{"compound": "ordered Ga₁.₅Al₀.₅O₃", "space_group": "#148", "system": "native O interstitial (Oᵢ)", "method": "hybrid DFT (HSE06)", "0–0 transition energy for electron capture starting from charge state +1 [eV]": 3.89, "dFC (electron capture, initial charge state +1) [eV]": 1.74, "peak emission energy Eem for electron capture at charge +1 (if radiative) [eV]": 2.15, "spectral width of the emission at T = 300 K (e⁻ capture, initial q = +1) [eV]": 0.96}
{"compound": "ordered CdSe₀.₈Te₀.₂", "space_group": "#87", "method": "SevenNet-l3i5 (machine-learned potential)", "Hill-averaged shear modulus GH [GPa]": 25.02, "E_VRH [GPa]": 65.91, "elastic constant C11 [GPa]": 95.10, "elastic constant C12 [GPa]": 43.20, "elastic constant C13 [GPa]": 41.95, "elastic constant C33 [GPa]": 95.93}
{"compound": "scandium nickel silicide (ScNi₂Si₃)", "space_group": "#139", "method": "r2SCAN + spin-orbit coupling", "Sc orbital magnetic moment (spin quantization axis along c) [Bohr magnetons]": 0.002, "Sc orbital moment for magnetization along the a axis [Bohr magnetons]": 0.001}
{"compound": "Sr2Ir2CuSi3", "space_group": "Amm2", "method": "DFT (r2SCAN)", "heat of formation [eV/atom]": -0.72}
{"compound": "CaLa₄Y intermetallic", "space_group": "#123", "system": "(101)-oriented surface, slab thickness = 10.7 Å", "method": "DFT (PBEsol)", "E_vac − EF [eV]": 2.96}
{"compound": "thorium selenide (Th₂Se₅)", "space_group": "#60", "method": "DFT (r2SCAN)", "Se–Se nearest-neighbor distance [Å]": 2.49, "Th–Se nearest-neighbor distance [Å]": 3.02}
{"compound": "lithium indium fluoride (LiIn₃F₆)", "space_group": "#225", "method": "hybrid DFT (HSE06)", "calculated Eg^dir [eV]": 3.67, "calculated SOC-corrected band gap [eV]": 3.66}
{"compound": "Ag₂GeF₆", "space_group": "#14", "system": "negative charge carriers (e⁻)", "method": "r2SCAN + spin-orbit coupling", "maximum power factor per unit relaxation time (PF/τ) at 300 K [×10¹⁰ W/(m K² s)]": 2.9, "maximum power factor per unit relaxation time (PF/τ) at 600 K [×10¹⁰ W/(m K² s)]": 8.2, "maximum power factor per unit relaxation time (PF/τ) at 900 K [×10¹⁰ W/(m K² s)]": 15}
{"compound": "tantalum niobium molybdenum sulfide (TaNb₂MoS₈)", "space_group": "#1", "system": "Nb-site Sb (Sb_{Nb}) (site 2 of 2), on 1 of 4 sublattice sites", "method": "PET-OMat-S (machine-learned potential)", "remark": "doubtful: it includes the strain energy of another functional's geometry", "ΔE_sub [eV]": 4.99}
{"compound": "thallium tungsten bromide (Tl₂WBr₆)", "space_group": "#87", "method": "r2SCAN+U+rVV10", "principal EFG component Vzz at the Tl site [×10²¹ V/m²]": -1.86, "Tl quadrupolar asymmetry parameter ηQ": 0.01, "principal EFG component Vzz at the W site [×10²¹ V/m²]": -22.3, "W quadrupolar asymmetry parameter ηQ": 0.00}
{"compound": "In3Te3Se", "space_group": "R-3m", "system": "random alloy", "method": "r2SCAN+rVV10", "V/N [Å³ per atom]": 29.7}
{"compound": "BiFe(BO3)2", "space_group": "R-3", "method": "r2SCAN+U", "principal EFG component Vzz at the B site [×10²¹ V/m²]": 3.16, "B quadrupolar asymmetry parameter ηQ": 0.00, "magnitude of CQ(B) [MHz]": 3.10, "highest nuclear quadrupole resonance frequency of boron [MHz]": 1.55, "principal EFG component Vzz at the O site [×10²¹ V/m²]": -6.66, "O quadrupolar asymmetry parameter ηQ": 0.42}
{"compound": "Zr-Hf-Ba-O-N glass (cation ratio Zr:Hf:Ba = 54:38:8, N/(N+O) = 0.5)", "method": "r2SCAN+rVV10", "remark": "a learned potential made the glass", "k_min(300 K) in the Cahill-Pohl model [W/(m K)]": 0.92, "Cahill-Pohl minimum thermal conductivity at high temperature [W/(m K)]": 1.0, "longitudinal acoustic (LA) sound velocity vLA [km s⁻¹]": 5.21, "shear wave speed [km s⁻¹]": 2.72}
{"compound": "barium beryllium vanadium fluoride (BaBe₂VF₈)", "space_group": "#148", "method": "r2SCAN+U", "net magnetic moment μ [μ_B/atom]": 0.25}
{"compound": "potassium rhodium sulfide (KRhS₂)", "space_group": "#164", "method": "PBEsol+SOC", "effective mass of electrons [mₑ]": 0.43}
{"compound": "ZnCd2", "space_group": "Fm-3m", "method": "optB88-vdW", "lowest Γ-point phonon frequency excluding acoustic modes (imaginary reported as negative) [1/cm]": 89.91}
{"compound": "SiSbSe3", "space_group": "R-3", "method": "r2SCAN+D3(BJ)", "hole conductivity effective mass (directional harmonic mean) [mₑ]": 0.578, "highest Gamma-point phonon wavenumber of the calculated cell [1/cm]": 544.6}
{"compound": "lanthanum magnesium gold silicide (La₂MgAu₄Si₃)", "space_group": "#115", "method": "DFT (r2SCAN)", "La 5d partial density of states at the Fermi level per eV per La atom": 0.65, "La 4f partial density of states at the Fermi level per eV per La atom": 0.091, "Au 5d partial density of states at the Fermi level per eV per Au atom": 0.084, "Si 3p partial density of states at the Fermi level per eV per Si atom": 0.29}
{"compound": "ordered VBr₂.₅Cl₀.₅", "space_group": "#1", "method": "r2SCAN+U+rVV10 shifted to the HSE06 gap", "calculated absorption onset relative to the band gap [eV]": 0.15, "direct absorption edge (α = 10 μm⁻¹) [eV]": 2.86, "α_dir(589 nm) [per μm]": 0.00, "photovoltaic efficiency limit of a 0.5 μm film from direct optical transitions [%]": 8.4}
{"compound": "Mn₂FePt intermetallic", "space_group": "#119", "method": "DFT (r2SCAN)", "net magnetic moment μ [μ_B/atom]": 0.70}
{"compound": "ScCu₄Al intermetallic", "space_group": "#65", "system": "element: Sc", "method": "r2SCAN, harmonic", "lowest Γ-point optical phonon frequency (r2SCAN, negative if imaginary) [1/cm]": 69, "max. phonon frequency at q = 0 (r2SCAN, without NAC) [1/cm]": 406, "minimum r2SCAN phonon frequency at cell-doubling zone-boundary points (negative if imaginary) [1/cm]": 50, "r2SCAN most negative phonon frequency (0 if no imaginary modes) [1/cm]": 0, "maximum phonon wavenumber at the r2SCAN level [1/cm]": 415, "centre of gravity of the r²SCAN vibrational density of states [1/cm]": 184}
{"compound": "Cd₄Te₂SeS", "space_group": "#121", "method": "HSE06 with spin-orbit coupling where it matters, averaged at 300 K, over all directions", "HSE06 mean hole effective mass mh* [mₑ]": 0.45}
{"compound": "BiO(NO3)", "space_group": "Pcca", "system": "Cl on O's site, site 4c at 0 0.51 0.25", "method": "r2SCAN+rVV10 with HSE06 band edges", "remark": "further charges may be stable", "(-1/+1) defect level above the top of the valence band [eV]": 2.16, "(-1/+1) defect level below the bottom of the conduction band [eV]": 1.94}
{"compound": "Cu4In3AlSe8", "space_group": "P1", "system": "(001) surface, ending in Cu over Se, from the bulk band edges", "method": "DFT (r2SCAN)", "E_vac − E_VBM [eV]": 5.10}
{"compound": "In₂SnBr₂I₂", "space_group": "#12", "system": "(001)-oriented surface, slab thickness = 15.0 Å", "method": "DFT (PBEsol)", "E_vac − E_VBM [eV]": 4.58}
{"compound": "Nd2TeS2", "space_group": "P-3m1", "system": "at 300 K", "method": "r2SCAN+rVV10", "median mean free path of heat carriers [nm]": 27, "v_median of heat-carrying phonons [km s⁻¹]": 2.0, "τ_median of heat-conducting phonons [ps]": 13}
{"compound": "MgCrSi₂O₆", "space_group": "#14", "method": "hybrid DFT (HSE06)", "calculated Eg^dir [eV]": 3.27}
{"compound": "CaZn intermetallic", "space_group": "#221", "method": "mBEEF", "density of states within about 0.2 eV of the Fermi energy [states/eV per atom]": 0.665, "average vF [10⁵ m/s]": 6.748}
{"compound": "Na3TbBi2S6", "space_group": "C2/m", "method": "DFT (r2SCAN)", "remark": "4f levels left out", "hull distance [meV/atom]": 0.0, "density [g/cm3]": 4.92, "spin-orbit-corrected formation energy per atom [eV/atom]": -1.249}
{"compound": "Cs₂TeI₆", "space_group": "#225", "method": "DFT (PBE)", "lattice parameter along the a axis [Å]": 12.093, "observed": "a = 11.589 Å (10 K, time-of-flight neutron powder diffraction)"}
{"compound": "β-PbO", "system": "native O interstitial (Oᵢ), under the most favorable growth conditions for the defect", "method": "r2SCAN+rVV10 with HSE06 band edges", "formation energy at the VBM for charge state +2 [eV]": 0.00, "formation energy at the VBM for charge state +1 [eV]": 0.82, "formation energy at the VBM for charge state 0 [eV]": 1.29, "formation energy at the VBM for charge state -2 [eV]": 4.83}
{"compound": "GeSi3", "space_group": "P-4m2", "method": "HSE06 + spin-orbit coupling", "intrinsic Seebeck coefficient at 600 K with DOS scattering [uV/K]": -218, "intrinsic Seebeck coefficient at 900 K with DOS scattering [uV/K]": -102}